Computed values

Task: estimate the r2SCAN, harmonic result for hexagonal K₂Au₇Cd₁₂ (space group P6̄).
Answer: vibrational entropy S_vib at 298 K (r2SCAN) 1050 J/(mol K), highest optical phonon frequency at the Gamma point calculated with r2SCAN without LO/TO splitting 146 1/cm, softest unstable phonon frequency calculated with the r2SCAN functional (negative, or 0 if there is none) 0 1/cm, lowest Γ-point optical phonon frequency (r2SCAN, negative if imaginary) 29 1/cm, centre of gravity of the r²SCAN vibrational density of states 86 1/cm and r2SCAN-calculated energy of zero-point motion 16.0 meV/atom

Task: estimate the r2SCAN, harmonic result for tetragonal Hf₃Ge₂ (space group P4/mbm).
Answer: vibrational entropy S_vib at 298 K (r2SCAN) 177.0 J/(mol K), highest optical phonon frequency at the Gamma point calculated with r2SCAN without LO/TO splitting 240 1/cm, softest unstable phonon frequency calculated with the r2SCAN functional (negative, or 0 if there is none) 0 1/cm, lowest Γ-point optical phonon frequency (r2SCAN, negative if imaginary) 96 1/cm, centre of gravity of the r²SCAN vibrational density of states 150 1/cm and r2SCAN-calculated energy of zero-point motion 28.0 meV/atom

Q: What does r2SCAN, harmonic give for Hf5Si3 (space group P63/mcm)?
A: The vibrational entropy S_vib at 298 K (r2SCAN) is 251.2 J/(mol K), the highest optical phonon frequency at the Gamma point calculated with r2SCAN without LO/TO splitting is 376 1/cm, the softest unstable phonon frequency calculated with the r2SCAN functional (negative, or 0 if there is none) is 0 1/cm, the lowest Γ-point optical phonon frequency (r2SCAN, negative if imaginary) is 79 1/cm, the centre of gravity of the r²SCAN vibrational density of states is 194 1/cm and the r2SCAN-calculated energy of zero-point motion is 36.1 meV/atom.

Q: What does r2SCAN, harmonic give for hexagonal MgNi₃Rh₃P₄ (space group P6̄m2)?
A: The vibrational entropy S_vib at 298 K (r2SCAN) is 298 J/(mol K), the highest optical phonon frequency at the Gamma point calculated with r2SCAN without LO/TO splitting is 430 1/cm, the softest unstable phonon frequency calculated with the r2SCAN functional (negative, or 0 if there is none) is 0 1/cm, the lowest Γ-point optical phonon frequency (r2SCAN, negative if imaginary) is 55 1/cm, the centre of gravity of the r²SCAN vibrational density of states is 226 1/cm and the r2SCAN-calculated energy of zero-point motion is 42.0 meV/atom.

Task: estimate the r2SCAN, harmonic result for rhombohedral Zr₅C₄N (space group R3̄m).
Answer: vibrational entropy S_vib at 298 K (r2SCAN) 173 J/(mol K), highest optical phonon frequency at the Gamma point calculated with r2SCAN without LO/TO splitting 661 1/cm, softest unstable phonon frequency calculated with the r2SCAN functional (negative, or 0 if there is none) 0 1/cm, lowest Γ-point optical phonon frequency (r2SCAN, negative if imaginary) 102 1/cm, centre of gravity of the r²SCAN vibrational density of states 367 1/cm and r2SCAN-calculated energy of zero-point motion 68.2 meV/atom

Task: estimate the r2SCAN, harmonic result for orthorhombic Y₃HfN₄ (space group Cmmm).
Answer: vibrational entropy S_vib at 298 K (r2SCAN) 166.4 J/(mol K), highest optical phonon frequency at the Gamma point calculated with r2SCAN without LO/TO splitting 599 1/cm, softest unstable phonon frequency calculated with the r2SCAN functional (negative, or 0 if there is none) 0 1/cm, lowest Γ-point optical phonon frequency (r2SCAN, negative if imaginary) 107 1/cm, centre of gravity of the r²SCAN vibrational density of states 310 1/cm and r2SCAN-calculated energy of zero-point motion 57.7 meV/atom

Task: estimate the r2SCAN, harmonic result for tetragonal V₂FeB₂ (space group P4/mbm).
Answer: vibrational entropy S_vib at 298 K (r2SCAN) 73.5 J/(mol K), highest optical phonon frequency at the Gamma point calculated with r2SCAN without LO/TO splitting 792 1/cm, softest unstable phonon frequency calculated with the r2SCAN functional (negative, or 0 if there is none) 0 1/cm, lowest Γ-point optical phonon frequency (r2SCAN, negative if imaginary) 230 1/cm, centre of gravity of the r²SCAN vibrational density of states 406 1/cm and r2SCAN-calculated energy of zero-point motion 75.5 meV/atom

Task: estimate the r2SCAN, harmonic result for Ba4Hf3O10 (space group I4/mmm).
Answer: vibrational entropy S_vib at 298 K (r2SCAN) 452 J/(mol K), highest optical phonon frequency at the Gamma point calculated with r2SCAN without LO/TO splitting 709 1/cm, softest unstable phonon frequency calculated with the r2SCAN functional (negative, or 0 if there is none) 0 1/cm, lowest Γ-point optical phonon frequency (r2SCAN, negative if imaginary) 52 1/cm, centre of gravity of the r²SCAN vibrational density of states 269 1/cm and r2SCAN-calculated energy of zero-point motion 50.1 meV/atom

Q: What does r2SCAN, harmonic give for tetragonal Ga₂TeSe₂ (space group I4₁md)?
A: The vibrational entropy S_vib at 298 K (r2SCAN) is 194.0 J/(mol K), the highest optical phonon frequency at the Gamma point calculated with r2SCAN without LO/TO splitting is 285 1/cm, the softest unstable phonon frequency calculated with the r2SCAN functional (negative, or 0 if there is none) is 0 1/cm, the lowest Γ-point optical phonon frequency (r2SCAN, negative if imaginary) is 45 1/cm, the centre of gravity of the r²SCAN vibrational density of states is 148 1/cm and the r2SCAN-calculated energy of zero-point motion is 27.6 meV/atom.

Task: estimate the r2SCAN, harmonic result for CuNi4Se8 (space group F-43m).
Answer: vibrational entropy S_vib at 298 K (r2SCAN) 422 J/(mol K), highest optical phonon frequency at the Gamma point calculated with r2SCAN without LO/TO splitting 278 1/cm, softest unstable phonon frequency calculated with the r2SCAN functional (negative, or 0 if there is none) 0 1/cm, lowest Γ-point optical phonon frequency (r2SCAN, negative if imaginary) 97 1/cm, centre of gravity of the r²SCAN vibrational density of states 175 1/cm and r2SCAN-calculated energy of zero-point motion 32.6 meV/atom

Task: estimate the r2SCAN, harmonic result for PdCd2Ga (space group P63/mmc).
Answer: vibrational entropy S_vib at 298 K (r2SCAN) 169.6 J/(mol K), highest optical phonon frequency at the Gamma point calculated with r2SCAN without LO/TO splitting 193 1/cm, softest unstable phonon frequency calculated with the r2SCAN functional (negative, or 0 if there is none) 0 1/cm, lowest Γ-point optical phonon frequency (r2SCAN, negative if imaginary) 61 1/cm, centre of gravity of the r²SCAN vibrational density of states 115 1/cm and r2SCAN-calculated energy of zero-point motion 21.3 meV/atom

Q: What does r2SCAN, harmonic give for rhombohedral Hf₅C₄N (space group R3̄m)?
A: The vibrational entropy S_vib at 298 K (r2SCAN) is 203 J/(mol K), the highest optical phonon frequency at the Gamma point calculated with r2SCAN without LO/TO splitting is 692 1/cm, the softest unstable phonon frequency calculated with the r2SCAN functional (negative, or 0 if there is none) is 0 1/cm, the lowest Γ-point optical phonon frequency (r2SCAN, negative if imaginary) is 75 1/cm, the centre of gravity of the r²SCAN vibrational density of states is 357 1/cm and the r2SCAN-calculated energy of zero-point motion is 66.3 meV/atom.

Task: estimate the r2SCAN, harmonic result for Zr4FeN2 (space group Cmcm).
Answer: vibrational entropy S_vib at 298 K (r2SCAN) 169.4 J/(mol K), highest optical phonon frequency at the Gamma point calculated with r2SCAN without LO/TO splitting 490 1/cm, softest unstable phonon frequency calculated with the r2SCAN functional (negative, or 0 if there is none) 0 1/cm, lowest Γ-point optical phonon frequency (r2SCAN, negative if imaginary) 76 1/cm, centre of gravity of the r²SCAN vibrational density of states 260 1/cm and r2SCAN-calculated energy of zero-point motion 48.3 meV/atom

Task: estimate the r2SCAN, harmonic result for Hf4NbGe4 (space group Pnma).
Answer: vibrational entropy S_vib at 298 K (r2SCAN) 306.0 J/(mol K), highest optical phonon frequency at the Gamma point calculated with r2SCAN without LO/TO splitting 285 1/cm, softest unstable phonon frequency calculated with the r2SCAN functional (negative, or 0 if there is none) 0 1/cm, lowest Γ-point optical phonon frequency (r2SCAN, negative if imaginary) 52 1/cm, centre of gravity of the r²SCAN vibrational density of states 162 1/cm and r2SCAN-calculated energy of zero-point motion 30.2 meV/atom

Task: estimate the r2SCAN, harmonic result for Y4NiS3 (space group P2/c).
Answer: vibrational entropy S_vib at 298 K (r2SCAN) 252.0 J/(mol K), highest optical phonon frequency at the Gamma point calculated with r2SCAN without LO/TO splitting 286 1/cm, softest unstable phonon frequency calculated with the r2SCAN functional (negative, or 0 if there is none) 0 1/cm, lowest Γ-point optical phonon frequency (r2SCAN, negative if imaginary) 74 1/cm, centre of gravity of the r²SCAN vibrational density of states 180 1/cm and r2SCAN-calculated energy of zero-point motion 33.5 meV/atom

Task: estimate the r2SCAN, harmonic result for tetragonal TaP (space group I4₁md).
Answer: vibrational entropy S_vib at 298 K (r2SCAN) 48.8 J/(mol K), highest optical phonon frequency at the Gamma point calculated with r2SCAN without LO/TO splitting 412 1/cm, softest unstable phonon frequency calculated with the r2SCAN functional (negative, or 0 if there is none) 0 1/cm, lowest Γ-point optical phonon frequency (r2SCAN, negative if imaginary) 143 1/cm, centre of gravity of the r²SCAN vibrational density of states 258 1/cm and r2SCAN-calculated energy of zero-point motion 47.9 meV/atom
As measured, it has a highest zone-centre phonon of 410.9 cm⁻¹ (non-centrosymmetric body-centred tetragonal (NbAs type), single crystal, 300 K, polarized micro-Raman).

Q: What does harmonic phonons (r2SCAN, with PBEsol+U's Born charges) give for trigonal LiTl₂CrF₆ (space group P3̄m1)?
A: The vibrational entropy S_vib at 298 K (r2SCAN) is 315 J/(mol K), the CV(298 K) from r2SCAN harmonic phonons is 219 J/(mol K), the highest optical phonon frequency at the Gamma point calculated with r2SCAN without LO/TO splitting is 559 1/cm, the softest unstable phonon frequency calculated with the r2SCAN functional (negative, or 0 if there is none) is 0 1/cm, the lowest Γ-point optical phonon frequency (r2SCAN, negative if imaginary) is 31 1/cm and the centre of gravity of the r²SCAN vibrational density of states is 227 1/cm.

Q: What does r2SCAN, harmonic give for monoclinic V₃Ru₅CuGe (space group Cm)?
A: The vibrational entropy S_vib at 298 K (r2SCAN) is 285 J/(mol K), the highest optical phonon frequency at the Gamma point calculated with r2SCAN without LO/TO splitting is 292 1/cm, the softest unstable phonon frequency calculated with the r2SCAN functional (negative, or 0 if there is none) is 0 1/cm, the lowest Γ-point optical phonon frequency (r2SCAN, negative if imaginary) is 127 1/cm, the centre of gravity of the r²SCAN vibrational density of states is 196 1/cm and the r2SCAN-calculated energy of zero-point motion is 36.5 meV/atom.

Task: estimate the r2SCAN, harmonic result for orthorhombic MnCoB₃ (space group Cmcm).
Answer: vibrational entropy S_vib at 298 K (r2SCAN) 69.5 J/(mol K), highest optical phonon frequency at the Gamma point calculated with r2SCAN without LO/TO splitting 878 1/cm, softest unstable phonon frequency calculated with the r2SCAN functional (negative, or 0 if there is none) 0 1/cm, lowest Γ-point optical phonon frequency (r2SCAN, negative if imaginary) 164 1/cm, centre of gravity of the r²SCAN vibrational density of states 459 1/cm and r2SCAN-calculated energy of zero-point motion 85.4 meV/atom

Task: estimate the r2SCAN, harmonic result for tetragonal Co₃P (space group P4/nmm).
Answer: vibrational entropy S_vib at 298 K (r2SCAN) 89.2 J/(mol K), highest optical phonon frequency at the Gamma point calculated with r2SCAN without LO/TO splitting 448 1/cm, softest unstable phonon frequency calculated with the r2SCAN functional (negative, or 0 if there is none) 0 1/cm, lowest Γ-point optical phonon frequency (r2SCAN, negative if imaginary) 22 1/cm, centre of gravity of the r²SCAN vibrational density of states 268 1/cm and r2SCAN-calculated energy of zero-point motion 49.8 meV/atom

Q: What does r2SCAN, harmonic give for trigonal FeCoAl (space group P3m1)?
A: The vibrational entropy S_vib at 298 K (r2SCAN) is 74.1 J/(mol K), the highest optical phonon frequency at the Gamma point calculated with r2SCAN without LO/TO splitting is 391 1/cm, the softest unstable phonon frequency calculated with the r2SCAN functional (negative, or 0 if there is none) is 0 1/cm, the lowest Γ-point optical phonon frequency (r2SCAN, negative if imaginary) is 177 1/cm, the centre of gravity of the r²SCAN vibrational density of states is 241 1/cm and the r2SCAN-calculated energy of zero-point motion is 44.8 meV/atom.

Q: What does r2SCAN, harmonic give for orthorhombic Ba₅In₂Sb₆ (space group Pbam)?
A: The vibrational entropy S_vib at 298 K (r2SCAN) is 632 J/(mol K), the highest optical phonon frequency at the Gamma point calculated with r2SCAN without LO/TO splitting is 170 1/cm, the softest unstable phonon frequency calculated with the r2SCAN functional (negative, or 0 if there is none) is 0 1/cm, the lowest Γ-point optical phonon frequency (r2SCAN, negative if imaginary) is 32 1/cm, the centre of gravity of the r²SCAN vibrational density of states is 88 1/cm and the r2SCAN-calculated energy of zero-point motion is 16.4 meV/atom.

Q: What does r2SCAN, harmonic give for Zr3Ni4Si4 (space group Immm)?
A: The vibrational entropy S_vib at 298 K (r2SCAN) is 272 J/(mol K), the highest optical phonon frequency at the Gamma point calculated with r2SCAN without LO/TO splitting is 402 1/cm, the softest unstable phonon frequency calculated with the r2SCAN functional (negative, or 0 if there is none) is 0 1/cm, the lowest Γ-point optical phonon frequency (r2SCAN, negative if imaginary) is 118 1/cm, the centre of gravity of the r²SCAN vibrational density of states is 243 1/cm and the r2SCAN-calculated energy of zero-point motion is 45.2 meV/atom.

Q: What does r2SCAN, harmonic give for Pr2MgNiO6 (space group P31c)?
A: The vibrational entropy S_vib at 298 K (r2SCAN) is 194 J/(mol K), the highest optical phonon frequency at the Gamma point calculated with r2SCAN without LO/TO splitting is 740 1/cm, the softest unstable phonon frequency calculated with the r2SCAN functional (negative, or 0 if there is none) is 0 1/cm, the lowest Γ-point optical phonon frequency (r2SCAN, negative if imaginary) is 69 1/cm, the centre of gravity of the r²SCAN vibrational density of states is 358 1/cm and the r2SCAN-calculated energy of zero-point motion is 66.5 meV/atom.